Computed values

1. LaBiO2Te (I4mm): r²SCAN bulk modulus B0 71 GPa
2. ruthenium aluminum silicide Ru3Al2Si3 (P-1, triclinic), Ti_Al, site 2i at 0.42 0.67 0.06, in the growth that favours it most: r2SCAN with HSE06 band edges (remark: further charges may be stable) midgap formation energy 1.20 eV
3. As2 Eu3 S8 (R-3c, rhombohedral), at 300 K: r2SCAN+rVV10 lattice thermal conductivity along the a axis within a single 100 nm grain 0.30 W/m·K, lattice thermal conductivity κL of an individual 100 nm crystallite along the b axis 0.30 W/m·K, lattice thermal conductivity κL of an individual 100 nm crystallite along the c axis 0.55 W/m·K
4. sodium lithium aluminum fluoride Na2LiAlF6 (P21/c, monoclinic), (10-1) facet, top layer F, then F: r²SCAN perpendicular relaxation of the outermost fluorine atoms away from the slab's central plane -0.16 Å
5. intermetallic Mg2Zn2Ga (Immm, orthorhombic): r²SCAN plasma energy ħω_p 6.52 eV, root mean square (RMS) electron velocity on the Fermi surface 10.9 ×10⁵ m/s, ρ0λ product 13.5 ×10⁻¹⁶ Ω m², lowest free-carrier plasma energy 6.45 eV, largest principal value of ωp 6.66 eV, resistivity × MFP along the best axis 13.1 ×10⁻¹⁶ Ω m²
6. titanium tin carbide Ti4SnC3 (P63/mmc, hexagonal): r²SCAN plasma energy ħω_p 3.58 eV, root mean square (RMS) electron velocity on the Fermi surface 4.26 ×10⁵ m/s, ρ0λ product 18.7 ×10⁻¹⁶ Ω m², lowest free-carrier plasma energy 3.27 eV, largest principal value of ωp 3.73 eV, resistivity × MFP along the best axis 17.6 ×10⁻¹⁶ Ω m²
7. GaN(10-10) covered by VNi3: r²SCAN interface energy E_int 1.89 J/m²
8. bismuth oxyselenide (Bi2O2Se) (C2/c, monoclinic), Pb_Bi, in the growth that favours it most: r2SCAN+rVV10 with HSE06 band edges midgap formation energy 0.61 eV
9. TlCrO2Cl2 (Pmm2), spins ferromagnetic: HSE magnetization M 0.50 μ_B/atom
10. gadolinium monosilicide (GdSi) (Pnma, orthorhombic): r²SCAN zz component of the Gd electric-field-gradient tensor in its principal axis system -4.46 ×10²¹ V/m², asymmetry parameter of the electric field gradient at Gd 0.10, Gd quadrupolar coupling constant CQ (absolute value) 137 MHz, highest Gd NQR frequency 68.5 MHz, zz component of the Si electric-field-gradient tensor in its principal axis system -2.88 ×10²¹ V/m², asymmetry parameter of the electric field gradient at Si 0.65
11. trithiazyl trifluoride (N3S3F3) (R-3, rhombohedral): r2SCAN+rVV10 DOS effective mass md* of the conduction band 9.1 m_0, effective DOS Nc (T = 300 K) 6.9e+20 cm^-3, energy separation to the next conduction band 0.00 eV, mh* 6.9 m_0, valence band DOS mass 12 m_0, effective density of states in the valence band at 300 K 1.1e+21 cm^-3
12. sodium chromate (Na2CrO4) (Cmcm, orthorhombic), conduction electrons: HSE06 with spin–orbit coupling 300 K Seebeck coefficient when doped to 1e+18 carriers per cubic centimeter -714 μV K⁻¹, 300 K Seebeck coefficient when doped to 1e+19 carriers per cubic centimeter -516 μV K⁻¹, 300 K Seebeck coefficient when doped to 1e+20 carriers per cubic centimeter -320 μV K⁻¹, 300 K Seebeck coefficient when doped to 1e+21 carriers per cubic centimeter -142 μV K⁻¹
13. KBaHgBi (F-43m): r2SCAN+rVV10 average Bader charge of K 0.72 e, average Bader charge of Ba 1.25 e, average Bader charge of Hg -0.47 e, average Bader charge of Bi -1.51 e
14. C9H9Cl3 (P-1): r2SCAN+rVV10 DOS effective mass md* of the conduction band 3.6 m_0, effective DOS Nc (T = 300 K) 1.7e+20 cm^-3, energy separation to the next conduction band 0.04 eV, mh* 7.4 m_0, valence band DOS mass 9.2 m_0, effective density of states in the valence band at 300 K 7e+20 cm^-3
15. Ca1 O7 Si2 Ti1 (C2, monoclinic): r²SCAN largest linear electro-optic coefficient 8.24 pm/V, maximum n³r 56.0 pm/V, maximum electro-optic figure of merit n³r/ε (ε along the field) 3.15 pm/V
16. magnesium arsenide Mg6As (Cmcm, orthorhombic): r²SCAN heat of formation -0.23 eV atom⁻¹
17. Na2Te3Mo3O16 (C2), neutral Li interstitial, 24-atom cell: HSE (remark: doubtful: the result may have an error that comes from the set-up or the analysis) highest spin moment of any atom 0.454 Bohr magnetons
18. C24H24N10O2Pd (P-1, triclinic): r2SCAN+rVV10 shifted to the HSE06 gap index of refraction at 48° to the b-axis for a wavelength of 589 nm 1.59, refractive index at 54° from [001] at a wavelength of 589 nm 2.05, n (λ = 589 nm, E at 33° to a) 2.08
19. intermetallic ScCu4Al (F-43m, cubic): r²SCAN electronic DOS at the Fermi energy 0.12 per eV per atom
20. C5H4N4O (C2/c, monoclinic): r2SCAN+rVV10 shifted to the HSE06 gap refractive index for 589 nm light polarised parallel to the b-axis 1.70, refractive index (589 nm, nearly ⊥ bc plane) 1.89, refractive index at 5° from [001] at a wavelength of 589 nm 2.12
21. yttrium rhodium silicide YRh3Si2 (Imma, orthorhombic): r²SCAN pressure derivative of the highest mode frequency 4.0 cm-1/GPa, Grüneisen parameter of the highest-frequency mode 1.69, lowest mode Grüneisen constant from 50 cm-1 upwards 0.3, B 186 GPa
22. C18 O1 Zr19 (R-3, rhombohedral): r²SCAN magnetization M 0.00 μ_B/atom
23. magnesium cadmium sulfide MgCdS2 (Pna21, orthorhombic): r²SCAN √⟨u_a²⟩ of Mg at 298 K 0.115 Å, square root of the b-axis mean-square displacement of Mg at 298 K 0.115 Å, rms displacement of Mg along c at 298 K 0.120 Å, √⟨u_a²⟩ of Cd at 298 K 0.126 Å, square root of the b-axis mean-square displacement of Cd at 298 K 0.124 Å, rms displacement of Cd along c at 298 K 0.130 Å
24. zirconium cobalt phosphide ZrCo5P2 (Immm, orthorhombic): r2SCAN with spin–orbit coupling μ_orb of Zr (spins ∥ c) -0.001 Bohr magnetons
25. yttrium oxycyanamide (Y2O2(CN2)) (P-3m1, trigonal): HSE high-frequency dielectric constant 3.64, refractive index (RI) 1.91, optical anisotropy Δn 0.281, reflectivity below the band gap 0.098, electronic polarizability 10.9 Å³ per formula unit
26. intermetallic Pd14AgBi (P4/mmm, tetragonal): r²SCAN optical reflectivity R at 450 nm 62 %, optical reflectivity R at 550 nm 65 %, optical reflectivity R at 633 nm 68 %, optical reflectivity R at 650 nm 68 %
27. chalcopyrite cadmium tin arsenide, +3% uniaxial strain along [110], other dimensions held: PET-OMAD-S+D3(BJ) (machine-learned potential) lowest optical phonon frequency at Γ (imaginary shown as negative) 42.36 1/cm
28. Sb4 Sc5 Te1 (I4/m, tetragonal): PBEsol with spin–orbit coupling superconducting Tc for a Coulomb pseudopotential of 0.10 0.00 K, superconducting Tc for a Coulomb pseudopotential of 0.16 0.00 K
29. intermetallic CeCoIn5 (P4/mmm, tetragonal): r²SCAN pressure derivative of the highest mode frequency 5.9 cm-1/GPa, Grüneisen parameter of the highest-frequency mode 2.05, lowest mode Grüneisen constant from 50 cm-1 upwards 1.4, B 65 GPa [expt.: bulk modulus 72.8 GPa]
30. silver palladium gallium oxide AgPdGaO4 (Imma, orthorhombic): r2SCAN shifted to the HSE06 gap theoretical absorption threshold measured from the band-gap energy 0.52 eV, direct absorption edge (α = 10 μm⁻¹) 1.94 eV, linear absorption coefficient (direct transitions, 589 nm) 27 per μm, ideal PCE at 0.5 μm absorber thickness (direct transitions only) 18.0 %
31. actinium tungsten oxide AcWO4 (C2/c, monoclinic): r2SCAN+U average Bader volume per Ac atom 21.0 Å³, average Bader volume per W atom 10.8 Å³, average Bader volume per O atom 14.0 Å³
32. nickel tetrachloroaluminate (NiAl2Cl8) (C2/c, monoclinic): r2SCAN+U+rVV10 average Bader charge of Ni 1.18 e, average Bader charge of Al 2.46 e, average Bader charge of Cl -0.76 e